How well do first-principles methods describe ferroselite (FeSe2)?

Bulk modulus: experiment: 121.6 GPa (marcasite type (ferroselite), single crystal, 298 K, second-order Birch-Murnaghan fit to 46 GPa, X-ray diffraction under pressure) | calculated: r2SCANh 117 GPa; optB86b-vdW 127 GPa; DFT (LDA) 149 GPa; LAK 58.5 GPa; DFT (PBEsol) 139.1 GPa; MS2 119 GPa; PET-MAD-S 1.6 (machine-learned potential) 116.7 GPa; DFT (r2SCAN) 125 GPa; hybrid DFT (HSE06) 108 GPa; BEEF-vdW 109 GPa; revPBE+D3 135 GPa; PBE0 108 GPa; DFT (PBE) 119 GPa; r2SCAN0 99.7 GPa
Heat capacity at 300 K: experiment: 72.9 J/(mol K) (heat capacity, 298.15 K, quoted from a thermodynamic data assessment); 72.96 J/(mol K) (heat capacity, marcasite, 298.68 K) | calculated: PET-OMAD-S (machine-learned potential) 69.03 J/(K mol FeSe2); DFT (PBEsol) 68.25 J/(K mol FeSe2); DFT (r2SCAN) 68.64 J/(K mol FeSe2)
Lattice thermal conductivity at 300 K: experiment: 7.96 W/(m K) (thermal conductivity, polycrystal, 99.7% dense, 300 K, less the electrons' part, laser flash) | calculated: PET-OMat-S+D3(BJ) (machine-learned potential) 33.18 W/(m K); PET-OMAD-S (machine-learned potential) 26.17 W/(m K); PET-OMat-S (machine-learned potential) 26.63 W/(m K); PET-MAD-S 1.6 (machine-learned potential) 27.35 W/(m K); DFT (PBEsol) 29.92 W/(m K); DFT (r2SCAN) 27.35 W/(m K); Boltzmann equation in r2SCAN 27.54 W/(m K)